Within r²SCAN+SOC, hexagonal Al2 Cu4 Hf1 Y1 (P-6m2) is found to have an energy of formation of -0.39 eV/atom.

B2 IrAl (Pm-3m) was studied in PET-MAD-S 1.6 (machine-learned potential), where its energy of formation equals -1.05 eV/atom. Experiment gives IrAl (Pm-3m) a formation enthalpy of -185 kJ/mol, or -0.961 eV per atom (by direct synthesis calorimetry).

rhombohedral Be3 S3 Te1 Zn1 (R3m) was studied in GGA-PBEsol, where its energy of formation equals -0.78 eV/atom.

Within PET-MAD-S 1.6 (machine-learned potential), tetragonal ordered HgSe0.25Te0.75 (P-4m2) is found to have an energy of formation of -0.22 eV/atom.

triclinic Fe1 P5 Si3 (P1) was studied in r²SCAN+rVV10, where its energy of formation equals -0.18 eV/atom.

Within SevenNet-0+D3(BJ) (machine-learned potential), monoclinic Al1 Ga1 O3 (P2/m) is found to have an energy of formation of -2.39 eV/atom.

orthorhombic Al1 Cu1 La1 Zn2 (Imm2) was studied in r²SCAN, where its energy of formation equals -0.37 eV/atom.

Within r²SCAN, hexagonal As7 Ni12 Y2 (P-6) is found to have an energy of formation of -0.55 eV/atom.

Within r²SCAN+D3, NaCl-type gadolinium nitride is found to have an energy of formation of -1.86 eV/atom. When GdN (Fm-3m) is measured, the formation enthalpy is -331 kJ/mol, or -1.72 eV/atom (rock salt).

AgCrTiS4 (P2/m) was studied in r²SCAN, where its energy of formation equals -1.05 eV/atom.

Within r²SCAN, cubic zirconium dioxide (Fm-3m) is found to have an energy of formation of -3.69 eV/atom. When ZrO2 (phase not stated) is measured, the formation enthalpy is -1100.6 kJ/mol (298 K).

tetragonal Mo1 N1 V2 (P4/nmm) was studied in SevenNet-l3i5 (machine-learned potential), where its energy of formation equals -0.29 eV/atom.

triclinic Al1 As1 Ga2 Se3 (P1) was studied in HSEsol, where its energy of formation equals -0.68 eV/atom.

Within r²SCAN+rVV10, monoclinic La1 Rb3 Se6 U2 (C2/m) is found to have an energy of formation of -1.77 eV/atom.

C15 LaPt2 was studied in PET-OMat (a learned potential that was trained on PBE), at its own relaxed structure and not DFT's, where its energy of formation equals -1.08 eV/atom.

tetragonal ordered GaP0.5As0.25Sb0.25 (P-4m2) was studied in r²SCAN, where its energy of formation equals -0.38 eV/atom.

hexagonal Ga2 P2 Sr1 (P6_3/mmc) was studied in r²SCAN, where its energy of formation equals -0.79 eV/atom.

AuI3 (P21/c) was studied in rev-vdW-DF2, where its energy of formation equals -0.34 eV/atom.

Within PET-OMat-S (machine-learned potential), triclinic Be1 P1 Sb3 Si2 Zn1 (P1) is found to have an energy of formation of -0.01 eV/atom.

Within rMS-RPBEl, ZnCo2In (P4/mmm) is found to have an energy of formation of 0.14 eV/atom.

TaTiW2 (Pm-3m) was studied in r²SCAN, where its energy of formation equals 0.02 eV/atom.

Within r²SCAN, rhombohedral O8 Ru2 Sr1 (R-3) is found to have an energy of formation of -1.28 eV/atom.

Within r²SCAN, tetragonal Au1 Cu3 Ti4 (P4mm) is found to have an energy of formation of -0.22 eV/atom.

Within SevenNet-l3i5 (machine-learned potential), tetragonal Sc1 Si1 Y1 (I4/mmm) is found to have an energy of formation of -0.67 eV/atom.